Formula & Symmetry & Case & measured & Method & Remark & Result \\
\hline
O7 P2 Pd1 Sr1 & Imma & hole transport & - & r²SCAN + SOC & The undoped crystal's own electrons and holes change the coefficient by 10 μV/K or more up to 10¹⁹ per cm³ at 900 K, and the second set's often at heavier doping and lower temperature too. Those values hang on the gap, and on giving electrons and holes the same relaxation time. r2SCAN usually makes a gap too narrow. HSE06 gives these bands a gap of 2.55 eV & highest power factor over relaxation time (300 K) 24 ×10¹⁰ W/(m K² s); highest power factor over relaxation time (600 K) 33 ×10¹⁰ W/(m K² s); highest power factor over relaxation time (900 K) 39 ×10¹⁰ W/(m K² s) \\
In4 La3 Ni2 & C2/m & - & - & r²SCAN & - & nearest neighbours (Ni–In) 2.69 Å; nearest neighbours (La–Ni) 3.03 Å; nearest neighbours (La–In) 3.15 Å \\
Au3 Ga5 Sr2 & Ibam & - & - & r²SCAN & - & density 8.75 g/cm³; energy above competing phases 0 meV/atom; cohesive energy 3.42 eV/atom; states at Fermi level 0.36 per eV per atom \\
Ba1 Na3 Sb3 Sr2 & Amm2 & at a temperature of 600 K & - & r²SCAN+rVV10 & - & frequency below which heat is carried in 100 nm grains (50%) 46 cm-1; frequency below which heat is carried in 100 nm grains (90%) 85 cm-1 \\
Pd7GaAs2 & I4/mmm & - & - & r²SCAN & metallic, and in good metals electrons carry most of the heat & bulk over shear modulus 3.32; longitudinal sound speed 4.71 km/s; transverse sound speed 2.19 km/s; mean sound speed 2.46 km/s; Debye temperature 292 K; minimum lattice thermal conductivity 0.80 W/(m K) \\
As2 Se2 Te1 & C2/m & - & - & r²SCAN+rVV10 & - & field gradient Vzz (Te) -46.6 ×10²¹ V/m²; field gradient's asymmetry (Te) 0.33 \\
Lu2S3 & R-3m & -1% biaxial strain in the (0001) plane & - & r²SCAN+D3(BJ) & - & volume 24.6 Å³ per atom \\
TiO2-II & Pbcn & F on O's site, in the growth that favours it most & - & r²SCAN with HSE06 band edges & further charges may be stable & formation energy with Fermi level at valence band top (charge +1) -3.35 eV; formation energy with Fermi level at valence band top (charge 0) 0.43 eV \\
Ag3 La1 Si1 & I4mm & - & - & HSE06 & - & density of states within about 0.2 eV of the Fermi level 0.392 states/eV per atom \\
TiW3 & P4/mmm & - & - & PBEsol + SOC & - & electron phonon coupling lambda 0.41; three lowest branches share of lambda 34 %; superconducting temperature 0.41 K; superconducting temperature anisotropic 0.49 K; superconducting temperature by McMillan's formula 0.48 K; superconducting temperature by Allen and Dynes formula 0.49 K \\
ordered Rb0.5K0.5HgAs & P-3m1 & - & - & r²SCAN+rVV10 & - & mean phonon frequency 96 cm-1; Debye temperature of the mean phonon frequency 184 K; widest phonon gap 12 cm-1; zero point energy 17.9 meV/atom; isochoric specific heat at 298 K 0.217 J/(g K) \\
ilmenite-type zinc metasilicate & - & - & ZnSiO3 (C2/c): volume = 11.05 Å³/atom (diffraction) & PET-OMat-S (machine-learned potential) & - & volume 9.3 Å³ per atom \\